Simulation summary

At the DFT (r2SCAN) level, La2MnN3 (Immm) (at 600 K) shows a percentage ratio of third-order to harmonic forces under classical thermal sampling of 19, a four-phonon share of heat-carrying phonon scattering in per cent of 9 and a percentage contribution of tunneling to thermal conductivity of 7. According to r²SCAN+rVV10, C₁₁H₁₀Br₂O₂ (P-1, No. 2) has a nearest-neighbour bond length d(C–H) of 1.08 Å, a nearest-neighbour bond length d(C–O) of 1.21 Å, a d_NN(C–C) of 1.38 Å and a nearest-neighbour bond length d(C–Br) of 1.90 Å. At the DFT (r2SCAN) level, Sr2InTaO6 (P21/c) (at 300 K) shows a percentage ratio of third-order to harmonic forces under classical thermal sampling of 15, a four-phonon share of heat-carrying phonon scattering in per cent of 9 and a percentage contribution of tunneling to thermal conductivity of 13. At the PET-OMat-S (machine-learned potential) level, hexagonal PdTe ((0001) biaxial strain, ε = +1%) shows a ΔE vs. the undeformed cell of 2.076 meV per atom and a mean biaxial stress (tension positive) of 1.483 GPa. According to r²SCAN+U, CrLi₆Br₈ (I4/mmm, No. 139) has a T_Curie of 7.8 K, a T_MFA of 10 K, a Weiss constant θ of 10 K, a spin wave (SW) bandwidth W_SW of 3.0 meV, a quadratic spin-wave dispersion coefficient of 12 meV Å² and an exchange stiffness constant A_ex of 0.06 pJ/m. At the r²SCAN+rVV10 level, VLiSiS₃ (P-31m, No. 162) shows a net spin moment of 0.0 Bohr magnetons per atom. At the DFT (r2SCAN) level, Ir2ZnB2 (I4/mmm) shows a ⟨V_Bader⟩(Ir) of 16.8 Å3, a ⟨V_Bader⟩(Zn) of 10.4 Å3 and a ⟨V_Bader⟩(B) of 5.8 Å3. According to DFT (r2SCAN), the CsCl-type AlRu (310) surface has a γ_surf of 2.7 J m-2. At the revPBE+D3 level, NdGaO3 (Pnma) shows a P-wave velocity of 6.09 km/s, a transverse speed of sound of 3.29 km/s and a Debye temperature θ_D of 479 K. Experimentally, NdGaO3 (Pnma) has a Debye temperature of 514.2 K (77 K, from elastic constants, ultrasonic elastic constants). According to DFT (r2SCAN), Al₄AuPd₃ (R3, No. 146) (remark: metallic, and in good metals electrons carry most of the heat) has a Pugh's ratio B/G of 2.27, a v_l of 5.41 km/s, a v_t of 2.85 km/s, an average speed of sound of 3.18 km/s, a Debye temperature θ_D of 386 K and a lower limit of lattice thermal conductivity of 1.0 W/(m K). According to PET-OMAD-S (machine-learned potential), AuBa₂As (R-3m, No. 166) has a minimum optical phonon frequency ω_min at the Γ point (imaginary modes negative) of 56.46 cm^-1, a lattice thermal conductivity (κ_xx + κ_yy + κ_zz)/3 at 300 K of 1.310 W/(m K), a κ_ph(300 K) perpendicular to the c axis of 1.367 W/(m K), a phonon thermal conductivity along the c-axis at 300 K of 1.195 W/(m K) and a direction-averaged lattice contribution to the thermal conductivity at 300 K with every element isotopically pure of 1.310 W/(m K). According to DFT (r2SCAN), SnPdSr (P2₁/c, No. 14) has a hyperbolic spectral bandwidth Δ(ħω) of 0.00 eV and an absorptive part ε_2 of the interband dielectric function averaged from 800 to 2500 nm of 30. According to optB86b-vdW, Cu₃Cr (Pm-3m, No. 221) has a net spin moment of 0.0 Bohr magnetons per atom. According to r²SCAN+rVV10, ScYBa₂S₅ (Cmc2₁, No. 36) has an ω_max of 409 cm^-1, a frequency of the uppermost LO branch as q → 0 of 409 cm^-1, an average phonon frequency of 182 cm^-1, a Debye temperature from the first moment of the phonon density of states of 349 K, a widest gap in the phonon density of states of 0 cm^-1 and a vibrational zero-point energy of 33.8 meV per atom. At the r²SCAN+rVV10 level, the ZnBa₂ (001) surface (I4/mmm, No. 139) (Ba termination above Zn) shows a workfunction of 2.7 eV. According to hybrid DFT (HSE06), Y₄In₃BN₈ (P3m1, No. 156) (pressurized to 2.5 GPa) has an a-axis lattice constant of 3.607 Å, a lattice parameter c of 21.99 Å, a crystallographic density D_x of 5.516 g/cm^3, a nearest-neighbor distance averaged over all atoms of 2.077 Å, a shortest bond length from In to its first coordination sphere of 2.132 Å and a largest In–ligand distance in the first coordination shell of 2.343 Å.